{"formula": "Cu5Pt4Zn", "sg": "No. 83", "xc": "r2SCAN", "shear modulus [GPa]": 59, "Young modulus [GPa]": 162}
{"formula": "Dy2PbPt2", "sg": "No. 127", "xc": "r2SCAN", "shear modulus [GPa]": 39, "Young modulus [GPa]": 105}
{"formula": "NiZn5", "sg": "No. 189", "xc": "r²SCAN+rVV10", "shear modulus [GPa]": 50, "Young modulus [GPa]": 132}
{"formula": "Hf3ZrC2S2", "sg": "P3m1", "xc": "r2SCAN", "shear modulus [GPa]": 129, "Young modulus [GPa]": 313, "Poisson's coefficient ν": 0.21, "volumetric mass density [g/cm3]": 9.88, "bulk modulus B [GPa]": 180, "Ranganathan–Ostoja-Starzewski anisotropy index": 0.07}
{"formula": "Ga2Ru3Sc", "sg": "No. 65", "xc": "r2SCAN", "shear modulus [GPa]": 86.4, "Young modulus [GPa]": 225, "Poisson's coefficient ν": 0.30, "volumetric mass density [g/cm3]": 9.35, "bulk modulus B [GPa]": 187, "Ranganathan–Ostoja-Starzewski anisotropy index": 0.15}
{"formula": "CsMoO2F3", "sg": "Imma", "xc": "r2SCAN", "shear modulus [GPa]": 9.5, "Young modulus [GPa]": 25.2, "Poisson's coefficient ν": 0.32, "volumetric mass density [g/cm3]": 4.11, "bulk modulus B [GPa]": 22.5, "Ranganathan–Ostoja-Starzewski anisotropy index": 2.1, "expt.": "CsMoO2F3 (phase not stated): density 4.21 g/cm³ (X-ray density, powder X-ray diffraction)"}
{"formula": "HfIrRhSn", "sg": "No. 119", "xc": "r2SCAN", "shear modulus [GPa]": 82.8, "Young modulus [GPa]": 220, "Poisson's coefficient ν": 0.33, "volumetric mass density [g/cm3]": 14.6, "bulk modulus B [GPa]": 211, "Ranganathan–Ostoja-Starzewski anisotropy index": 0.66}
{"formula": "LaPdF7", "sg": "P21/c", "xc": "r2SCAN", "shear modulus [GPa]": 23.2, "Young modulus [GPa]": 58.6, "Poisson's coefficient ν": 0.27, "volumetric mass density [g/cm3]": 4.52, "bulk modulus B [GPa]": 38.6, "Ranganathan–Ostoja-Starzewski anisotropy index": 3.4}
{"formula": "Cu5Mg8Y5", "sg": "No. 51", "xc": "r2SCAN", "shear modulus [GPa]": 25.1, "Young modulus [GPa]": 65.8, "Poisson's coefficient ν": 0.31, "volumetric mass density [g/cm3]": 4.09, "bulk modulus B [GPa]": 57.8, "Ranganathan–Ostoja-Starzewski anisotropy index": 1.3}
{"formula": "Ba2O10Ta2Te", "sg": "No. 61", "xc": "r2SCAN", "shear modulus [GPa]": 49.0, "Young modulus [GPa]": 123, "Poisson's coefficient ν": 0.26, "volumetric mass density [g/cm3]": 6.78, "bulk modulus B [GPa]": 82.9, "Ranganathan–Ostoja-Starzewski anisotropy index": 0.54}
{"formula": "FeVO3", "sg": "Pna21", "xc": "r²SCAN+U", "shear modulus [GPa]": 92, "Young modulus [GPa]": 240}
{"formula": "BaH2O", "sg": "No. 129", "xc": "r2SCAN", "shear modulus [GPa]": 25, "Young modulus [GPa]": 63}
{"formula": "B2Ca3S6", "sg": "No. 15", "xc": "r2SCAN", "shear modulus [GPa]": 22.1, "Young modulus [GPa]": 57.0, "Poisson's coefficient ν": 0.29, "volumetric mass density [g/cm3]": 2.44, "bulk modulus B [GPa]": 44.5, "Ranganathan–Ostoja-Starzewski anisotropy index": 1.1}
{"formula": "MgY8", "sg": "No. 69", "xc": "r2SCAN", "shear modulus [GPa]": 19.6, "Young modulus [GPa]": 50.2, "Poisson's coefficient ν": 0.28, "volumetric mass density [g/cm3]": 4.16, "bulk modulus B [GPa]": 38.5, "Ranganathan–Ostoja-Starzewski anisotropy index": 2.7}
{"formula": "silver (Ag)", "sg": "No. 166", "xc": "r2SCAN", "shear modulus [GPa]": 29.8, "Young modulus [GPa]": 81.6, "Poisson's coefficient ν": 0.37, "volumetric mass density [g/cm3]": 10.4, "bulk modulus B [GPa]": 104, "Ranganathan–Ostoja-Starzewski anisotropy index": 0.37, "expt.": "Ag (Fm-3m): shear modulus 27 GPa (approximate), Young's modulus 83 GPa (bulk reference value), Poisson's ratio 0.379 (298 K), density 10.5 g/cm³ (pure); Ag (fcc, Fm-3m): bulk modulus 100 GPa (commercial purity)"}
{"formula": "BaSr2In6O12", "sg": "P-6", "xc": "r2SCAN", "shear modulus [GPa]": 64.6, "Young modulus [GPa]": 168, "Poisson's coefficient ν": 0.30, "volumetric mass density [g/cm3]": 6.91, "bulk modulus B [GPa]": 142, "Ranganathan–Ostoja-Starzewski anisotropy index": 0.11}
{"formula": "Ga3SnY4", "sg": "No. 25", "xc": "r2SCAN", "shear modulus [GPa]": 48.5, "Young modulus [GPa]": 119, "Poisson's coefficient ν": 0.22, "volumetric mass density [g/cm3]": 5.72, "bulk modulus B [GPa]": 72.0, "Ranganathan–Ostoja-Starzewski anisotropy index": 0.37}
{"formula": "tetragonal AuBr3Cs perovskite", "xc": "r²SCAN+rVV10", "shear modulus [GPa]": 8.8, "Young modulus [GPa]": 23.0, "Poisson's coefficient ν": 0.30, "volumetric mass density [g/cm3]": 5.70, "bulk modulus B [GPa]": 19.4, "Ranganathan–Ostoja-Starzewski anisotropy index": 1.1}
{"formula": "boron thiophosphate (BPS4)", "sg": "No. 23", "xc": "r²SCAN+rVV10", "shear modulus [GPa]": 9.7, "Young modulus [GPa]": 25.0, "Poisson's coefficient ν": 0.29, "volumetric mass density [g/cm3]": 2.17, "bulk modulus B [GPa]": 12.8, "Ranganathan–Ostoja-Starzewski anisotropy index": 28, "expt.": "density 2.12 g/cm³ (α, orthorhombic, calculated from measured lattice parameters, X-ray)"}
{"formula": "orthorhombic barium digermanide", "xc": "r2SCAN", "shear modulus [GPa]": 19, "Young modulus [GPa]": 48}
{"formula": "C14 Laves phase Fe2Ti", "xc": "r2SCAN", "shear modulus [GPa]": 86.8, "Young modulus [GPa]": 217, "Poisson's coefficient ν": 0.25, "volumetric mass density [g/cm3]": 6.64, "bulk modulus B [GPa]": 146, "Ranganathan–Ostoja-Starzewski anisotropy index": 0.14, "expt.": "bulk modulus 193 GPa (powder, energy-dispersive XRD in diamond anvil cell)"}
{"formula": "AuCuNi2Zn4", "sg": "No. 166", "xc": "r2SCAN", "shear modulus [GPa]": 31.1, "Young modulus [GPa]": 87.4, "Poisson's coefficient ν": 0.40, "volumetric mass density [g/cm3]": 10.4, "bulk modulus B [GPa]": 152, "Ranganathan–Ostoja-Starzewski anisotropy index": 25}
{"formula": "AgAl4GaS8", "sg": "No. 111", "xc": "r2SCAN", "shear modulus [GPa]": 22.3, "Young modulus [GPa]": 57.2, "Poisson's coefficient ν": 0.28, "volumetric mass density [g/cm3]": 2.96, "bulk modulus B [GPa]": 42.8, "Ranganathan–Ostoja-Starzewski anisotropy index": 1.3}
{"formula": "Au3BiCa2", "sg": "No. 25", "xc": "r2SCAN", "shear modulus [GPa]": 21.4, "Young modulus [GPa]": 57.3, "Poisson's coefficient ν": 0.34, "volumetric mass density [g/cm3]": 10, "bulk modulus B [GPa]": 53.2, "Ranganathan–Ostoja-Starzewski anisotropy index": 0.71}